DFT results

formula & symmetry & system & functional & result & experiment \\
\hline
GaFe8Ta3 & P3m1 & - & r²SCAN & net spin moment (with spin-orbit coupling) 15.80 μB per formula unit & - \\
rock-salt PbTe & - & - & HSE06+D3 & calculated least direct gap 1.02 eV; density 8.52 g/cm³ & smallest direct gap = 0.32 eV (rocksalt, 300 K), density = 8.16 g/cm³ (given as specific gravity) \\
In2AuNa & Cmcm & - & r²SCAN & nearest neighbours (Au–In) 2.82 Å; nearest neighbours (Na–Au) 2.98 Å & - \\
stannite Cu2ZnSiTe4 & I-42m & holes & HSE06+SOC & Seebeck coefficient at 600 K (doping 1e+18 per cm³) 526 μV/K; Seebeck coefficient at 600 K (doping 1e+19 per cm³) 331 μV/K; Seebeck coefficient at 600 K (doping 1e+20 per cm³) 156 μV/K; Seebeck coefficient at 600 K (doping 1e+21 per cm³) 60 μV/K & - \\
4H-SiC & P63mc & P_C–Sc_Si & HSE & binding energy (positive if they attract) (Fermi level at the valence band's top) 0.43 eV; binding energy (positive if they attract) (Fermi level at mid-gap) 0.60 eV; binding energy (positive if they attract) (Fermi level at the conduction band's bottom) 0.60 eV; binding energy (positive if they attract) (between neutral defects) 3.27 eV & - \\
rock-salt NaBr & Fm-3m & - & MACE-MPA-0 (a learned potential that was trained on PBE), at its own relaxed structure and not DFT's & volume 28 Å³/atom & volume = 26.64 Å³/atom (diffraction) \\
Sn2Ga2Sr3 & Immm & - & r²SCAN & bulk modulus 40 GPa & - \\
UPtGe & Pnma & - & r²SCAN & field gradient Vzz (Ge) 3.91 ×10²¹ V/m²; quadrupole coupling size (Ge) 18.5 MHz; highest NQR line (Ge) 3.08 MHz & - \\